DFT results

Task: estimate the r²SCAN + SOC result for electrons as charge carriers in Al₂TeO₆ [P4₂/mnm, No. 136].
Answer: maximum PF/τ at room temperature 2.7 ×10¹⁰ W/(m K² s), maximum PF/τ at 600 K 7.2 ×10¹⁰ W/(m K² s) and maximum PF/τ at 900 K 12 ×10¹⁰ W/(m K² s)

Task: estimate the r2SCAN result for the Zn(Ni) defect (site 3 of 5) in Ni₁₂Sn₃Bi [P4/mmm, No. 123] (Zn doping level: 8.33%).
Answer: density of electronic states g(E) within roughly 0.4 eV on either side of the Fermi level 0.680 states/eV per atom

Task: estimate the r2SCAN result for Sc₆SnSe₃S₂ [C2/m, No. 12].
Answer: formation energy -1.70 eV per atom

Task: estimate the rigid-ion Morse (force field) result for pseudobrookite-type Sc₂TiO₅.
Answer: min. optical phonon freq. at Γ (imag. as negative) 105.8 cm⁻¹

Experiment gives BaSi2 (Pnma) a surface electron affinity of 3.2 eV (film).
Task: estimate the r2SCAN result for an orthorhombic BaSi₂(001) slab [Pnma, No. 62] (top layer Ba, then 2 Si, from the bulk band edges).
Answer: E_vac − E_CBM 2.04 eV

Q: What does r2SCAN give for CaMg₂Al₉ [R3̄m, No. 166]?
A: The V_zz at the Ca nucleus is 1.30 ×10²¹ V/m², the calcium electric field gradient (EFG) asymmetry parameter is 0.00, the size of the Ca NMR quadrupolar coupling C_Q is 1.28 MHz, the highest ν_NQR(Ca) is 0.274 MHz, the V_zz at the Mg nucleus is 0.09 ×10²¹ V/m² and the magnesium electric field gradient (EFG) asymmetry parameter is 0.00.

When GaAs (F-43m) is measured, the density is 5.3161 g/cm³ (298 K, given as specific gravity) and the cohesive energy is 146 kcal/mol.
Task: estimate the r²SCAN+rVV10 result for GaAs.
Answer: density 5.34 g/cm3, decomposition energy (negative if stable) -441 meV per atom and cohesive energy 3.49 eV per atom

Q: What does PBEsol give for BaLu₃ [P4/mmm, No. 123]?
A: The C13 is 21.74 GPa, the C33 is 48.26 GPa, the C44 is 20.59 GPa, the direction-averaged ω_p is 3.621 eV, the in-plane Drude plasma frequency is 4.090 eV and the c-axis Drude plasma frequency is 2.423 eV.

Measurements on HoPO4 (I41/amd) find a highest zone-centre phonon of 1055 cm⁻¹ (295 K, micro-Raman).
Task: estimate the vdW-DF2 result for xenotime HoPO₄ (remark: without LO-TO splitting).
Answer: highest optical phonon frequency at Γ 965 cm⁻¹

Q: What does r²SCAN+U give for Ca₂MnGeO₆ [P2₁/c, No. 14]?
A: The density-of-states mass of conduction electrons is 1.3 m_e, the conduction-band effective DOS at room temperature is 3.6e+19 per cm³, the E(next same-spin CB) − E(lowest CB) is 0.00 eV, the energy of the opposite-spin conduction band minimum above the CBM is 1.19 eV, the effective mass of a hole (m*_h) is 4.7 m_e and the hole density-of-states effective mass is 6.4 m_e.

Q: What does r²SCAN+rVV10 give for C₁₁H₁₂N₂O₄S [P1̄, No. 2]?
A: The m_e* (10° from [110]) is 1.3 m_e, the m_e* (15° from [11̄0]) is 2.1 m_e and the m_e* at 5° from the ab-plane normal is 20 m_e.

Q: What does r²SCAN+U give for HgNpO₄ [Cmmm, No. 65]?
A: The net magnetic moment μ is 0.00 μ_B/atom.